DFT results

LuIn2BiTe4 in No. 10 was studied in DFT (PBEsol) (remark: doubtful: differences from other cells or methods may come from unequal k-meshes, smearings or other settings), where its bulk modulus B equals 36 GPa.
Within GFN1-xTB (tight binding), PbGe11 in No. 21 is found to have a bulk modulus B of 66 GPa.
ScNiB2 in Pnma was studied in DFT (r2SCAN), where its bulk modulus B equals 194 GPa.
V4GaSiC2 in No. 187 was studied in DFT (r2SCAN), where its bulk modulus B equals 203 GPa.
Within DFT (r2SCAN), La3Pt2AuIn3 in No. 189 is found to have a bulk modulus B of 88 GPa.
C6H14AgClN2O4 in P21/m was studied in r2SCAN+rVV10, where its bulk modulus B equals 17 GPa.
Within DFT (r2SCAN), BiPdSnO6 in P-31c is found to have a bulk modulus B of 149 GPa.
Within DFT (r2SCAN), CaLaPd6B in No. 216 is found to have a bulk modulus B of 128 GPa.
Within PET-OMat-S (machine-learned potential), Ba2TaPt4Si3 in P-4m2 is found to have a bulk modulus B of 92 GPa.
Within DFT (PBEsol), Ba3RaF8 in No. 221 is found to have a bulk modulus B of 60 GPa.
NbGe in P213 was studied in DFT (r2SCAN), where its bulk modulus B equals 170 GPa.
Sc2WRu3 in No. 65 was studied in DFT (r2SCAN), where its bulk modulus B equals 194 GPa.
Hf2Fe3Si4 in Cmce was studied in DFT (r2SCAN), where its bulk modulus B equals 181 GPa.
Measurements on BaFeO3 (Pm-3m) find a bulk modulus of 120 GPa (powder X-ray diffraction in a diamond-anvil cell to 50 GPa). cubic BaFeO3 was studied in r2SCAN+U, where its bulk modulus B equals 149 GPa.
CaSe2O5 in Pbca was studied in DFT (r2SCAN), where its bulk modulus B equals 34 GPa.
Within DFT (r2SCAN), Al2SbO6 in No. 136 is found to have a bulk modulus B of 220 GPa.
Within DFT (r2SCAN), SmMgPd in No. 189 is found to have a bulk modulus B of 72 GPa.
Within DFT (r2SCAN), lithium pyroarsenate in No. 2 is found to have a bulk modulus B of 52 GPa.
EuRhIn2 in No. 63 was studied in DFT (r2SCAN), where its bulk modulus B equals 71 GPa.
Experimentally, Fe3O4 (Fd-3m) has a bulk modulus of 183 GPa (magnetite, static compression). inverse spinel iron(II,III) oxide was studied in vdW-DF2, where its bulk modulus B equals 154 GPa.
DySbTe3 in R3m was studied in r2SCAN+rVV10, where its bulk modulus B equals 32 GPa.
TaTiIr2Rh2Zn2 in No. 115 (superlattice, 1/1 stacking) was studied in PET-OMat-S (machine-learned potential), where its bulk modulus B equals 214 GPa.
Within PET-OMAD-S (machine-learned potential), Ag5Si3 in No. 12 is found to have a bulk modulus B of 102 GPa.
Within hybrid DFT (HSE06), Cs3KAg2Sb2 in Pm is found to have a bulk modulus B of 15 GPa.
Zr3TiIn2 in No. 65 was studied in DFT (r2SCAN), where its bulk modulus B equals 99 GPa.
Sr2RhIrIn4 in No. 38 was studied in DFT (r2SCAN), where its bulk modulus B equals 58 GPa.
Within DFT (r2SCAN), SrAu2Zn2 in P4/nmm is found to have a bulk modulus B of 75 GPa.
GdAgGa2Al in No. 119 was studied in PET-OMat-S (machine-learned potential), where its bulk modulus B equals 76 GPa.
Within DFT (r2SCAN), K2Y4Cu4Se9 in C2/m is found to have a bulk modulus B of 50 GPa.
AgNiSbS3 in No. 19 was studied in DFT (r2SCAN), where its bulk modulus B equals 32 GPa.
molybdenum monoarsenide in No. 187 was studied in DFT (PBEsol), where its bulk modulus B equals 203 GPa.
Within DFT (r2SCAN), Sc2Co in No. 140 is found to have a bulk modulus B of 75 GPa.